Simulation summary

lithium hexafluororhodate(IV) (P4₂/mnm) / r²SCAN / volume 10.7 Å³/atom [experiment: volume = 10.83 Å³/atom (diffraction)]
lithium oxide (Fm3̄m) / rigid-ion Morse (force field) / volume 8.2 Å³/atom [experiment: volume = 8.18 Å³/atom (diffraction)]
rock-salt niobium carbide (Fm3̄m) / PET-OMat-S (machine-learned potential) / volume 11.4 Å³/atom [experiment: volume = 11.16 Å³/atom (diffraction)]
anatase titanium dioxide, -1% biaxial strain in the (001) plane / Buckingham (force field) / volume 11.2 Å³/atom [experiment: unstrained TiO2 (I41/amd): volume = 11.36 Å³/atom (diffraction)]
Rb2CoO3 (C2/m) / r²SCAN+rVV10 / volume 19.0 Å³/atom
GeSi₅ (I4̄m2) / SCAN / volume 20.4 Å³/atom
SiO2 (Cc), at 9 GPa / PET-OMAD-S (machine-learned potential) / volume 11.8 Å³/atom [experiment: SiO2 (Cc) at ambient pressure: volume = 14.65 Å³/atom (diffraction)]
fluorite CdF2 (Fm-3m) / PET-OMAD-S (machine-learned potential) / volume 13.1 Å³/atom [experiment: volume = 13.03 Å³/atom (diffraction)]
ErIS (Pmmn) / r²SCAN+rVV10 / volume 33.0 Å³/atom
calcium carbide (I4/mmm) / SCAN / volume 15.8 Å³/atom [experiment: CaC2 (P-1): volume = 16.32 Å³/atom (diffraction)]
Pb3SnSe3I2 (R3m) / r²SCAN+rVV10 / volume 32.6 Å³/atom
vacancy-ordered double perovskite cesium hexachloroplumbate(IV) (Fm3̄m) / PET-MAD-S 1.6 (machine-learned potential) / volume 32.5 Å³/atom [experiment: volume = 31.57 Å³/atom (diffraction)]